GeSi2As3 (C2/m, no. 12), at 300 K | r2SCAN+rVV10 | frequency below which heat is carried in 100 nm grains (50%) 80 cm-1 | frequency below which heat is carried in 100 nm grains (90%) 134 cm-1
La5Ag (P4/mmm, no. 123) | r2SCAN | volume 34.9 Å³/atom
Pb2ZnO2Br2 (C2/m, no. 12) | r2SCAN+rVV10 shifted to the HSE06 gap | refractive index at 589 nm (nearly perpendicular to the ab plane) 2.30 | refractive index at 589 nm (along b) 2.37 | refractive index at 589 nm (at 9° from a) 2.45
CuAl2Cl8 (P2_1/c, no. 14) | r2SCAN+rVV10 | net magnetic moment 0.09 μB/atom
TlNpGeSe3 (P2_1/m, no. 11) | r2SCAN+rVV10 | energy above hull 67 meV/atom | cohesive energy 4.18 eV/atom | density 7.14 g/cm³ | formation energy with spin-orbit coupling -0.879 eV/atom
scheelite-type LaAsO4 | SevenNet-l3i5 (machine-learned potential) | formation energy -2.36 eV/atom; vs measured: LaAsO4 (P21/c): formation enthalpy -1556.9 kJ/mol, or -2.6894 eV/atom (298 K)
alpha-Sn (Fd-3m, no. 227) | r2SCAN+D3 | volume 34.9 Å³/atom; vs measured: volume 34.19 Å³/atom (diffraction)
Ba4ZrN4 (P-1, no. 2) | r2SCAN | bulk modulus 57 GPa
TiTaVB6 (P-6m2, no. 187) | r2SCAN | net magnetic moment 0.00 μB/atom
BaGa2Al4 (Cmmm, no. 65) | r2SCAN | elastic constant (C11) 105 GPa | elastic constant (C12) 37.2 GPa | elastic constant (C13) 16.8 GPa | elastic constant (C22) 79.3 GPa | elastic constant (C23) 38.2 GPa | elastic constant (C33) 94.6 GPa
Mo2TaVSe8 (Pmm2, no. 25) | r2SCAN+D3(BJ) | density 7.033 g/cm³ | mean distance to the nearest neighbour 2.523 Å | lattice constant a 3.344 Å | lattice constant b 12.80 Å | lattice constant c 5.824 Å | mean distance from the Ta site to its 6 nearest neighbours 2.563 Å
cubic PtAl(110)/hexagonal CdSe(11-20) | r2SCAN+rVV10 | shortest distance across 2.35 Å | interface dipole -0.37 eV
Sc2InAlN4 (P4mm, no. 99) | PBEsol | lowest optical phonon at the zone centre (negative if imaginary) -95.57 cm⁻¹
Y4Ir2In5 (P2/m, no. 10) | r2SCAN (remark: metallic, and in good metals electrons carry most of the heat) | bulk over shear modulus 2.14 | longitudinal sound speed 3.75 km/s | transverse sound speed 2.01 km/s | mean sound speed 2.24 km/s | Debye temperature 231 K | minimum lattice thermal conductivity 0.52 W/(m K)
SrScRuO6 (P312, no. 149) | r2SCAN | interband ε2 (0.5 eV) 12 | interband ε2 (0.75 eV) 0.40 | interband ε2 (1 eV) 0.06 | interband ε2 (1.25 eV) 1.9 | interband ε2 (1.5 eV) 4.5 | interband ε2 (2 eV) 9.0
hexagonal ZrO (P-62m, no. 189), +1.6% uniaxial strain along [1-100], other dimensions held | r2SCAN | lowest optical phonon at the zone centre (negative if imaginary) 187.5 cm⁻¹